Calculated properties

r²SCAN+rVV10 run on NaTl2In3I6 (C2/m, no. 12) finished: sodium electric field gradient (V_zz) = -0.80 ×10²¹ V/m², (V_xx − V_yy)/V_zz at the Na site = 0.25, size of the Na NMR quadrupolar coupling C_Q = 2.00 MHz, highest NQR transition frequency for Na = 1.01 MHz, thallium electric field gradient (V_zz) = 7.99 ×10²¹ V/m², (V_xx − V_yy)/V_zz at the Tl site = 0.17
r²SCAN run on Ba4Ti2IrO10 (Cmce) finished: enthalpy of formation = -2.91 eV per atom
r²SCAN+rVV10 and r²SCAN run on AgIn5Te4Se4 (P-42m) finished: electron Fröhlich parameter α_e = 0.302, binding energy of the electron polaron = 5.8 meV, e⁻ polaron eff. mass = 0.11 m_0, hole Fröhlich coupling constant = 1.06, hole-polaron binding energy E_b = 21 meV, mean energy of the longitudinal polar phonons = 19 meV
r²SCAN with HSE06 band edges run on interface between largely disordered Al3Ir and a-HfO2, interfacial oxygen 2 nm⁻² (remark: a learned potential made the glass; doubtful) finished: p-type Schottky barrier height = 4.394 eV
r²SCAN+rVV10 run on TaN(10-10) (P-6m2) on top of bixbyite Dy2O3(110) (remark: this method failed a lab check: work of separation) finished: work per unit area to separate the interface into two free surfaces = 1.42 J m-2
Boltzmann equation in PET-OMat, on a structure that the potential relaxed and DFT didn't run on PbCuGe2O6 (Pbca, no. 61), temperature: 300 finished: coherence (tunnelling) conductivity normalised to total κ_L at room temperature (BTE, MLIP force constants) = 48.65 %, τ_4ph⁻¹/τ_tot⁻¹ for heat-carrying phonons at room temperature (machine-learned potential, Boltzmann equation) = 11.4 %, phonon mean-free-path at a normalised accumulated thermal conductivity of 0.5 at room temperature (Peierls–Boltzmann equation, ML interatomic potential) = 3.2 nm, κ_ph(300 K) along a from Boltzmann transport with a machine-learned force field = 0.71 W/(m·K), BTE-calculated LTC along the b axis at room temperature using a machine-learning force field (MLFF) = 0.99 W/(m·K), MLIP-based BTE lattice thermal conductivity along c at room temperature = 1.40 W/(m·K)
r²SCAN+U run on BaCuV2O7 (Pnma, no. 62) finished: spin splitting between the valence band edges = 0.20 eV, conduction band edge splitting ΔE_c between spin channels = 0.96 eV
r²SCAN+rVV10 run on Na2MgGeBr6 (R3, no. 146) finished: enthalpy of formation = -1.36 eV per atom
r²SCAN+SOC run on TiSe (Pnma), (110) surface, 6.0 Å film (remark: doubtful: it includes the strain energy of another functional's geometry) finished: surface energy γ = 1.11 J m-2
r²SCAN+D3(BJ) run on C7H5N3O6 (P-1) (remark: doubtful: the cell isn't fully relaxed) finished: V/N = 10.2 Å^3/atom [lab value: volume 10.99 Å³/atom (293 K, diffraction)]
r²SCAN run on LaY2Ru (Cmcm, no. 63) finished: enthalpy of formation = -0.25 eV per atom
HSEsol run on WC-type NbN (P-6m2), -3% uniaxial strain along [11-20] (remark: without LO-TO splitting) finished: highest-frequency Γ mode without LO–TO splitting = 589 cm⁻¹
r²SCAN run on CrV2O7 (I-4m2, no. 119) (remark: the magnetic order is undecided) finished: maximum local magnetic moment = 1.70 Bohr magnetons, μ_0M_s = 0.21 T, magnitude of the spin polarization at the Fermi level = 95 %, energy of the lowest non-ferromagnetic order relative to the ferromagnetic state = 1 meV per magnetic atom
GGA-PBEsol run on ZrMoWO8 (Cm) finished: transverse elastic wave velocity in the polycrystal = 2.119 km s⁻¹, Debye temperature from elastic constants = 271.0 K
r²SCAN run on Sr2MnPt4Sb3 (P-4m2, no. 115) finished: electronic density of states at the Fermi level N(E_F) = 0.42 per eV per atom
r²SCAN+rVV10 and r²SCAN run on BaIn2Te2Se2 (Cccm, no. 66) finished: strongest infrared line wavenumber = 163 cm⁻¹, integrated IR intensity (strongest peak) = 350 km/mol, total infrared absorption intensity = 1140 km/mol, highest polar LO phonon frequency = 220 cm⁻¹
r²SCAN+rVV10 run on Cd2ZnSe3 (Imm2, no. 44) finished: ratio of bulk to shear moduli (K/G) = 3.17, longitudinal sound velocity v_L = 3.85 km s⁻¹, transverse speed of sound = 1.81 km s⁻¹, average acoustic velocity = 2.04 km s⁻¹, Debye temperature (Θ_D) = 205 K, minimum lattice thermal conductivity κ_min = 0.47 W/(m·K)
r²SCAN run on Au4In (Imma, no. 74) finished: 400–700 nm absorption cross section per volume of a sphere in water in the small-particle limit = 19 μm²/μm³, 700–1350 nm absorption cross section per volume of a sphere in water in the small-particle limit = 2.9 μm²/μm³
r²SCAN run on Ca3FeN3 (Cmcm) (remark: Some of its fitted couplings may be false, so none of these values can be relied on) finished: mean atomic spin moment of iron including its induced spin density = 3 Bohr magnetons
HSE run on Er3CuSnS7 (P63, no. 173), substitutional Mg impurity at the Cu site (remark: 4f levels left out) finished: trap level E_t − E_v (1+/1-) = 2.09 eV, trap depth E_c − E_t (1+/1-) = 0.40 eV
r²SCAN run on Pb2Y2ZnW2O12 (R-3, no. 148), +1% (0001) biaxial strain, out-of-plane dimension fixed finished: hole effective mass (harmonic mean over directions) = 0.988 m_0, energy relative to the unstrained structure = 2.436 meV/atom, average in-plane stress (σ_xx + σ_yy)/2 (tensile > 0) = 3.371 GPa
r²SCAN run on Sc3Fe3Si2B (P-62m, no. 189) finished: net magnetization = 0.00 μB/atom
r²SCAN run on Sc2PtAlS (P4/nmm, no. 129) finished: ħω_p (intraband, unscreened) = 4.03 eV, minimum principal-axis bare plasma energy ħω_p,min = 1.83 eV, first (lowest) plasmon energy = 17.32 eV, plasmonic quality factor −ε_1/ε_2 at 633 nm = 0.27, total solar absorptance of an opaque surface = 45 %, visible light transmittance of a 10 nm film = 41 %
r²SCAN run on ScZrNb13 (I4mm, no. 107) finished: density ρ = 7.92 g/cc, formation energy ΔE_cp relative to the most competing phases = 35 meV/atom, cohesive energy (E_coh) = 6.19 eV per atom, D(E_F) = 1.40 per eV per atom
revM06 run on In3GaTeS3 (Pm, no. 6), biaxially strained by +1.5% in the (001) plane finished: calculated VBM–CBM gap = 3.21 eV
r²SCAN+rVV10 run on CeH2Cl (P-3m1, no. 164) finished: E_above_hull = 0.0 meV/atom, cohesive energy (E_coh) = 3.96 eV per atom, density ρ = 4.45 g/cc
GGA-PBEsol run on Zn2Si (Fm-3m, no. 225) finished: second-order elastic constant C44 = 30.86 GPa, ν_VRH = 0.366, longitudinal wave velocity of the polycrystalline aggregate = 4.638 km s⁻¹, transverse elastic wave velocity in the polycrystal = 2.130 km s⁻¹, Debye temperature from elastic constants = 281.3 K
r²SCAN run on La6Ir3Au2 (C2/m, no. 12) finished: single-crystal elastic constant C11 = 87.6 GPa, single-crystal elastic constant C12 = 37.8 GPa, single-crystal elastic constant C13 = 35.5 GPa, single-crystal elastic constant C22 = 88.8 GPa, single-crystal elastic constant C23 = 36.0 GPa, single-crystal elastic constant C33 = 62.6 GPa
r²SCAN-L run on ordered Si0.5Sn0.5 (P-6m2, no. 187), external pressure of 3 GPa finished: calculated direct band gap = 0.453 eV
r²SCAN+U run on CuTi3V2(PO4)6 (P1) finished: copper electric field gradient (V_zz) = 27.4 ×10²¹ V/m², (V_xx − V_yy)/V_zz at the Cu site = 0.05, size of the Cu NMR quadrupolar coupling C_Q = 146 MHz, highest NQR transition frequency for Cu = 72.8 MHz
optB88-vdW run on Cs3RhO4 (I4/mmm, no. 139) finished: mean density of states in a window of roughly ±0.2 eV centred on E_F = 0.501 states/eV per atom, spin polarisation near the Fermi level = 99.51 %, largest local spin magnetic moment μ_spin = 0.898 Bohr magnetons
r²SCAN run on Zr5MnSb3 (P-62m, no. 189) finished: bulk modulus B_0 = 115 GPa